Computed values

hybrid DFT (HSE06) predicts that the (001) surface of CaReO4Cl·2H2O (Cmcm) (ending in O over CaReO2Cl, from the bulk band edges) has a VBM depth below vacuum of 8.06 eV.
DFT (r2SCAN) predicts that YGa₂Ge₂ (yttrium gallium germanide) (No. 164) has an E_form of -0.41 eV/atom.
DFT (r2SCAN) gives CrRh5Ir2 (I4/mmm) a nearest-neighbour Cr–Rh distance of 2.68 Å and a nearest-neighbour Rh–Ir distance of 2.68 Å.
r2SCAN+U gives SrMnO₂I (No. 63) an absolute value of the spin moment μ_S at the Mn site (SOC included) of 3.24 μB.
DFT (r2SCAN) gives SrBi(CO₃)₂ (No. 15) a volume per atom of 13.5 Å³/atom.
DFT (r2SCAN) gives SrLa₂Se₂F₄ (No. 139) a calculated electronic band gap of 1.87 eV.
DFT (PBEsol) predicts that ordered BeCd₀.₅Hg₀.₅Se₂ (No. 82) has a static k value of 12.3.
a dielectric-dependent hybrid with spin–orbit coupling gives the CaTi₀.₅Sn₀.₅O₃–K₀.₅Ag₀.₅Ta₀.₅Nb₀.₅O₃ heterointerface, pseudomorphic on LSAT(001) (remark: this method failed a lab check: barrier for electrons) a conduction band discontinuity ΔE_c (positive if higher in K₀.₅Ag₀.₅Ta₀.₅Nb₀.₅O₃) of -1.584 eV.
DFT (r2SCAN) predicts that tetragonal copper manganese arsenide (No. 129) has a rate of change of the top mode's frequency with pressure of 4.0 cm-1/GPa, a Grueneisen coefficient of the highest-lying vibrational mode of 1.43, a lowest mode Grüneisen parameter γ_i, excluding modes below 50 cm-1 of 1.43 and a bulk modulus of 83 GPa.
DFT (r2SCAN) predicts that LaZr₄N₆ (lanthanum zirconium nitride) (No. 63) has a plasma energy ħω_p of 2.80 eV, an RMS Fermi velocity of 6.04 ×10⁵ m/s, a bulk resistivity × electron mean free path of 40.9 ×10⁻¹⁶ Ω m², a smallest principal plasma frequency of 1.44 eV, a maximum Drude plasma frequency of 4.24 eV and a ρλ product along the best axis of 19.2 ×10⁻¹⁶ Ω m².
hybrid DFT (HSE06) predicts that Ag2ZnSiTe4 (I-4) has a volume per atom of 30.1 Å³/atom.
HSE06 with spin–orbit coupling predicts that negative charge carriers (e⁻) in Ca₂ScTaO₆ (calcium scandium tantalum oxide) (No. 14) has a S (900 K, doping 1e+18 cm⁻³) of -731 μV K⁻¹, a S (900 K, doping 1e+19 cm⁻³) of -534 μV K⁻¹, a S (900 K, doping 1e+20 cm⁻³) of -342 μV K⁻¹ and a S (900 K, doping 1e+21 cm⁻³) of -175 μV K⁻¹.
HSE06+D3 predicts that Cs2Ag2TiS4 (P42/mcm) has a unit cell dimension a of 5.944 Å and a c of 13.374 Å. When it is measured, a = 6.024, c = 13.566 Å (153 K, X-ray diffraction).
DFT (PBEsol) gives PbSb2O6 (C2/m) an E_form of -1.33 eV/atom.
HSE06 with spin–orbit coupling gives hole carriers in Th-Rh compound ThRh₂ (No. 194) a S (900 K, doping 1e+18 cm⁻³) of 12 μV K⁻¹, a S (900 K, doping 1e+19 cm⁻³) of 12 μV K⁻¹, a S (900 K, doping 1e+20 cm⁻³) of 15 μV K⁻¹ and a S (900 K, doping 1e+21 cm⁻³) of 30 μV K⁻¹.
DFT (r2SCAN) predicts that La6MgSn2S14 (P3) has a n(S 3p) per atom summed over filled states of 4.7 and a VBM-referenced center of mass of the occupied S 3p partial DOS of -1.90 eV.
DFT (r2SCAN) predicts that the (0 0 1) facet of Cr₂ZrS₄ (chromium zirconium sulfide) (No. 12) (film thickness 5.4 Å) has a DOS near E_F (about ±0.2 eV) of 0.229 states/eV per atom, a spin polarization near E_F of 15.09 % and a maximum local spin moment of 2.063 μB.
r2SCAN+U gives Sr₃Mn₂FeO₉ (strontium manganese iron oxide) (No. 164) an E_form of -2.42 eV/atom.
r2SCAN+rVV10 gives C₁₂H₁₀Br₂N₂ (No. 14) a volume per atom of 10.7 Å³/atom.
DFT (r2SCAN) predicts that the La-Pt-Ga-Bi compound La₂Pt₄Ga₃Bi (No. 115) has a density of 11.8 g/cm³.
r2SCAN+rVV10 shifted to the HSE06 gap predicts that C2H14N6O6P2Zn (Fdd2) has an a-axis refractive index at 589 nm of 1.57, a refractive index n_b at 589 nm of 1.57 and a n_c(589 nm) of 1.58.
DFT (r2SCAN) gives AgAu14Ga (Amm2) a DOS at the Fermi level of 0.31 per eV per atom.
DFT (PBEsol) predicts that Hf₂CS (No. 160) (remark: doubtful: the average over energy may be far from the value at the Fermi level itself, and can even change the other way) has a DOS near E_F (about ±0.2 eV) of 0.107 states/eV per atom.
r2SCAN with spin–orbit coupling predicts that hole carriers in lithium peroxide (No. 12) has a S (600 K, doping 1e+18 cm⁻³) of 786 μV K⁻¹, a S (600 K, doping 1e+19 cm⁻³) of 588 μV K⁻¹, a S (600 K, doping 1e+20 cm⁻³) of 392 μV K⁻¹ and a S (600 K, doping 1e+21 cm⁻³) of 211 μV K⁻¹.
DFT (r2SCAN) predicts that Hf₅PbSnB₈ (hafnium lead tin boride) (No. 156) has a shear modulus μ of 120 GPa and a modulus of elasticity in tension of 280 GPa.
DFT (r2SCAN) predicts that the La-Y-Al compound LaY₄Al₂ (No. 166) has a DOS at the Fermi level of 0.77 per eV per atom.
DFT (r2SCAN) predicts that the Sc-Zn-Ga compound Sc₂ZnGa₂ (No. 12) has a zinc electric field gradient (V_zz) of 3.67 ×10²¹ V/m², a η_Q(Zn) of 0.43, a Zn quadrupolar coupling constant C_Q (absolute value) of 10.8 MHz and a maximum zinc nuclear quadrupole resonance (NQR) frequency of 3.14 MHz.
DFT (r2SCAN) gives the Zr-Ni-Al compound ZrNiAl (No. 62) an ε_2^inter(0.5 eV) of 62, an ε_2^inter(0.75 eV) of 52, an ε_2^inter(1 eV) of 45, an ε_2^inter(1.25 eV) of 29, an ε_2^inter(1.5 eV) of 24 and an ε_2^inter(2 eV) of 16.
DFT (r2SCAN) gives the Ag-Cu compound AgCu₄ (No. 87) a volume per atom of 12.6 Å³/atom.
hybrid DFT (HSE06) gives an oxygen–gallium divacancy (VO–VGa) in IGZO (No. 10) (ordered alloy) an acceptor ionization energy (0/1−) of 1.11 eV and a transition level ε(0/1−) measured down from the CBM of 1.87 eV.
hybrid DFT (HSE06) gives TaVPd2Si4 (P4/mmm) a DOS near E_F (about ±0.2 eV) of 0.296 states/eV per atom, a G_VRH of 22.12 GPa, a modulus of elasticity (Hill average) of 63.89 GPa, a C11 of 213.4 GPa, a C12 of 202.6 GPa and a C13 of 154.4 GPa.
r2SCAN+rVV10 predicts that Mg₂AsI (No. 166) has an E_form of -0.88 eV/atom.